DFT results

Task: estimate the r2SCAN result for a self-trapped hole in ordered PbZr0.2Ti0.8O3 (space group Cmm2, #35) (remark: no self-trapped carrier was found).
Answer: trapping energy 0.00 eV

Task: estimate the MACE-MPA-0 (machine-learned potential) result for beta-KBH4.
Answer: volume 12 Å³/atom
In experiments on KBH4 (P42/nmc), the volume is 12.01 Å³/atom (diffraction).

Task: estimate the r2SCAN+rVV10 result for NbSBr3 (space group C2/c, #15).
Answer: energy above hull 21 meV/atom, cohesive energy 3.88 eV/atom and density 4.39 g/cm³

Q: What does r2SCAN give for SnPb2SSeTe (space group Amm2, #38)?
A: The formation energy is -0.5 eV/atom.

Task: estimate the r2SCAN result for Ta4Nb3Pt (space group P4/mmm, #123).
Answer: elastic constant (C11) 311 GPa, elastic constant (C12) 162 GPa, elastic constant (C13) 157 GPa, elastic constant (C33) 315 GPa, elastic constant (C44) 81.5 GPa and elastic constant (C66) 87.5 GPa

Task: estimate the r2SCAN result for Ta4GeB2As (space group P-6m2, #187).
Answer: field gradient's asymmetry (As) 0.00, quadrupole coupling size (As) 21.2 MHz and highest NQR line (As) 10.6 MHz

Task: estimate the r2SCAN with HSE06 band edges result for the O vacancy (V_O) in Lu2WO6 (space group P2_12_12_1, #19) (crystallographic site 4a located at 0.09, 0.84, 0.03).
Answer: unpaired electrons (charge +2) 0.00, unpaired electrons (charge +1) 1 and unpaired electrons (charge -1) 1

Q: What does Stillinger-Weber (force field) give for ordered Cd0.5Hg0.5S0.875Se0.125 (space group P3m1, #156)?
A: The bulk modulus is 64 GPa.

Q: What does MACE-MPA-0 (machine-learned potential) give for Y2SbSe (space group C2/m, #12)?
A: The volume is 27 Å³/atom.

Task: estimate the r2SCAN+rVV10 result for C2/c Cu6Sn5(100) on P63/mmc Os(0001).
Answer: work of separation 3.27 J/m², shortest distance across 2.53 Å and contact potential -0.89 eV

Q: What does r2SCAN+rVV10 with HSE06 band edges give for body-centered cubic Nb(110) deposited on tetragonal CsAgO(101) (remark: this method failed a lab check: a barrier's change between two metals on one substrate)?
A: The electron barrier is 0.54 eV and the hole barrier is 2.20 eV.

Q: What does r2SCAN give for C11H8Cl2N2O2 (space group P-1, #2)?
A: The r2SCAN gap without the coupling is 2.65 eV.

Task: estimate the r2SCAN result for VNiSi (space group Pnma, #62).
Answer: vibrational free energy (50 K) 51 meV/atom, vibrational free energy (100 K) 49 meV/atom, vibrational free energy (200 K) 40 meV/atom, vibrational free energy (298 K) 21 meV/atom, vibrational free energy (600 K) -75 meV/atom and vibrational free energy (1000 K) -261 meV/atom

Task: estimate the HSEsol result for the (001) Hf3N4 surface (space group C2/m, #12) (5.4 Å thick film).
Answer: surface electron affinity 2.8 eV

Task: estimate the r2SCAN result for TaVGe (space group Pnma, #62).
Answer: mean Bader charge (Ta) 0.84 e, mean Bader charge (V) 0.65 e and mean Bader charge (Ge) -1.50 e

Q: What does r2SCAN+rVV10 give for the hexagonal MgTe(10-10)/cubic CaTe(100) interface?
A: The work of separation is 0.373 J/m², the shortest distance across is 2.97 Å and the interface dipole is 1.22 eV.

Q: What does PBEsol give for MgSiN2 (space group I-42d, #122) (at 15 GPa)?
A: The lowest optical phonon at the zone centre (negative if imaginary) is 300.0 cm⁻¹, the mean electronic relative permittivity is 4.442, the long-wavelength refractive index (mean over directions) is 2.108 and the birefringence (extraordinary less ordinary index) is 0.086.

Q: What does r2SCAN+rVV10 give for Sb(0001) on PbF2(111) (fluorite structure) (remark: this method failed a lab check: a work of adhesion's change between two substrates)?
A: The work of separation is 0.25 J/m² and the work of adhesion (at most twice the metal's surface energy) is 0.25 J/m².

Q: What does r2SCANh give for LaAsS (space group Pnma, #62)?
A: The formation energy is -1.9 eV/atom.

Q: What does r2SCAN give for the (210) Ti3AlC4 surface (space group Pm-3m, #221) (Ti2C2-terminated, with TiAlC2 beneath)?
A: The work function is 4.2 eV.

Task: estimate the r2SCAN+rVV10 result for Ba2RhCu2 (space group R-3m, #166).
Answer: permittivity at 633 nm (ε1) -0.24 and permittivity at 633 nm (ε2) 8.9

Task: estimate the r2SCAN result for AgZnF6 (space group P-31c).
Answer: shear modulus 25.7 GPa, Young's modulus 64.3 GPa, Poisson ratio 0.25, density 4.79 g/cm³, hydrostatic bulk modulus 41.4 GPa and universal anisotropy index 0.90

Q: What does r2SCAN give for Ag2Ge (space group P-1, #2)?
A: The density of states within about 0.4 eV of the Fermi level is 0.312 states/eV per atom and the highest zone-centre vibration of the computed cell is 142.0 cm⁻¹.

Task: estimate the r2SCAN result for Ti3BiH (space group Pm-3m, #221).
Answer: electrons per atom (filled shells, Ti 3d) 3.1, band centre from the Fermi level (filled shells, Ti 3d) -1.49 eV, electrons per atom (filled shells, Bi 6s) 1.6, band centre from the Fermi level (filled shells, Bi 6s) -12.23 eV, electrons per atom (filled shells, Bi 6p) 3.8 and band centre from the Fermi level (filled shells, Bi 6p) -4.06 eV